formula & space group & functional & bulk modulus B [GPa] & experimental value \\
\hline
Ca$_3$ZnO$_4$ & Cmmm, #65 & r2SCAN & 127 & - \\
BiSc$_2$O$_2$ & I4/mmm, #139 & r2SCAN & 86 & - \\
C$_{14}$H$_{19}$NO$_5$ & P1, #1 & r2SCAN+rVV10 & 12 & - \\
Bi2ScS4Cl & C2/m & r2SCAN+rVV10 & 48 & - \\
NbRu$_6$Al$_5$ & Immm, #71 & MACE-MPA-0 (machine-learned potential) & 216 & - \\
ReCo$_5$Al$_4$ & P4/mmm, #123 & r2SCAN & 187 & - \\
CrIr$_4$CuGa$_2$ & P4/mmm, #123 & r2SCAN & 255 & - \\
FrRb$_2$Br$_3$ & P-3m1, #164 & PET-MAD-S 1.6 (machine-learned potential) & 11 & - \\
Ti$_8$C$_3$N & P6$_3$mc, #186 & r2SCAN & 164 & - \\
CsSr$_2$Br$_5$ & Immm, #71 & r2SCAN+rVV10 & 22 & - \\
C12H8CuN5S2 & P-1 & r2SCAN+rVV10 & 14 & - \\
Pt$_7$GaGe$_2$ & I4/mmm, #139 & r2SCAN & 213 & - \\
K3BiTe3 & P213 & r2SCAN+rVV10 & 13 & - \\
La2MnCuAs2O2 & P-4m2 & r2SCAN & 79 & - \\
palmierite-type Sr$_3$V$_2$O$_8$ & - & r2SCAN+rVV10 & 96 & - \\
BaLa$_2$Au$_6$ & P6/mmm, #191 & r2SCAN & 72 & - \\
Rb$_2$Pd$_3$S$_4$ & Fmmm, #69 & r2SCAN & 26 & - \\
HfZr5N4 & C2/m & r2SCAN & 192 & - \\
GaAlSe$_2$ & P-6m2, #187 & HSE06+D3 & 26 & - \\
C$_{22}$H$_{24}$O$_6$S$_2$ & P-1, #2 & r2SCAN+rVV10 & 14 & - \\
K(HNO$_3$)$_2$(NO$_3$) & P1, #1 & r2SCAN+D3 & 16 & - \\
rock-salt AgBr & Fm-3m & PET-OMAD-S (machine-learned potential) & 51 & bulk modulus 40.5 GPa \\
4H-Si & - & optB88-vdW & 88 & Si (Fd-3m): bulk modulus 99 GPa (experimental reference value) \\
VW3 & Immm & PBEsol & 293 & - \\
CuGaCrO$_4$ & Imma, #74 & r2SCAN+U & 203 & - \\
Sr3Pt4Al4 & I-43m & r2SCAN & 82 & - \\
Rb$_2$NaIrCl$_6$ & P-3m1, #164 & PET-OMAD-S+D3(BJ) (machine-learned potential) & 13 & - \\
CuPSe4 & C2/c & r2SCAN+rVV10 & 17 & - \\
Pd$_6$Ge$_2$As & P-62m, #189 & r2SCAN & 162 & - \\
ScVO4 & P21/c & r2SCAN & 89 & ScVO4 (zircon, I41/amd): bulk modulus 178 GPa (300 K, high-pressure powder XRD) \\
AgInSn & Ima2, #46 & r2SCAN & 62 & - \\
La$_3$Sb$_2$Te & P-3m1, #164 & r2SCAN+rVV10 & 58 & - \\